[DFT-PBEsol] MgCdGe2O6 [R3]: orientationally averaged electronic relative permittivity ε_r,∞ = 4.113, mean linear expansion coefficient α at 300 K = 7.888 ppm/K, overall Grueneisen parameter (T = 300 K) = 1.312, C_p(300 K) = 188.2 J/(mol K), entropy S at T = 298.15 K = 171.4 J/(mol K), direction-averaged n(0) = 2.028
[DFT-PBEsol] cubic RbKTe [#216]: orientationally averaged electronic relative permittivity ε_r,∞ = 3.531, mean linear expansion coefficient α at 300 K = 28.18 ppm/K, overall Grueneisen parameter (T = 300 K) = 1.317, C_p(300 K) = 76.41 J/(mol K), entropy S at T = 298.15 K = 156.45 J/(mol K), direction-averaged n(0) = 1.879
[DFT-PBEsol] rock-salt KBr: orientationally averaged electronic relative permittivity ε_r,∞ = 2.615, mean linear expansion coefficient α at 300 K = 39.76 ppm/K, overall Grueneisen parameter (T = 300 K) = 1.600, C_p(300 K) = 51.86 J/(mol K), entropy S at T = 298.15 K = 96.34 J/(mol K), direction-averaged n(0) = 1.617 [experimental value: electronic permittivity = 2.3 (square of refractive index), linear thermal expansion coefficient = 42 10⁻⁶/K (rock-salt), Grüneisen parameter = 1.49 (283 K), heat capacity = 52.3 J/(mol K) (298 K), standard entropy = 95.9 J/(mol K) (cubic, 298 K), refractive index = 1.52 (infrared window material)]
[DFT-PBEsol] tetragonal HfGeO4 [#109]: orientationally averaged electronic relative permittivity ε_r,∞ = 4.772, mean linear expansion coefficient α at 300 K = 4.308 ppm/K, overall Grueneisen parameter (T = 300 K) = 0.975, C_p(300 K) = 112.56 J/(mol K), entropy S at T = 298.15 K = 111.54 J/(mol K), direction-averaged n(0) = 2.184
[DFT-PBEsol] cubic SnSi3C4 [#215]: orientationally averaged electronic relative permittivity ε_r,∞ = 8.017, mean linear expansion coefficient α at 300 K = 2.839 ppm/K, overall Grueneisen parameter (T = 300 K) = 0.774, C_p(300 K) = 120.72 J/(mol K), entropy S at T = 298.15 K = 90.88 J/(mol K), direction-averaged n(0) = 2.831
[DFT-PBEsol] monoclinic YScTa2O8 [#3]: orientationally averaged electronic relative permittivity ε_r,∞ = 4.910, mean linear expansion coefficient α at 300 K = 2.333 ppm/K, overall Grueneisen parameter (T = 300 K) = 0.320, C_p(300 K) = 228.0 J/(mol K), entropy S at T = 298.15 K = 232.2 J/(mol K), direction-averaged n(0) = 2.216
[DFT-PBEsol] cubic BaSr3F8 [#221]: orientationally averaged electronic relative permittivity ε_r,∞ = 2.321, mean linear expansion coefficient α at 300 K = 18.21 ppm/K, overall Grueneisen parameter (T = 300 K) = 1.703, C_p(300 K) = 281.6 J/(mol K), entropy S at T = 298.15 K = 343.3 J/(mol K), direction-averaged n(0) = 1.523
[DFT (LDA)] rock-salt BaS [#225], 0.5 GPa: orientationally averaged electronic relative permittivity ε_r,∞ = 5.184, mean linear expansion coefficient α at 300 K = 10.98 ppm/K, overall Grueneisen parameter (T = 300 K) = 1.358, C_p(300 K) = 48.52 J/(mol K), entropy S at T = 298.15 K = 76.62 J/(mol K), direction-averaged n(0) = 2.277 [experimental value: BaS (Fm-3m) at ambient pressure: heat capacity = 49.4 J/(mol K) (298.15 K), refractive index = 2.155 (at 589 nm); BaS (cubic, Fm-3m) at ambient pressure: linear thermal expansion coefficient = 12 10⁻⁶/K (298 to 1273 K), standard entropy = 78.2 J/(mol K) (298 K); BaS (rock-salt, Fm-3m) at ambient pressure: electronic permittivity = 4.64]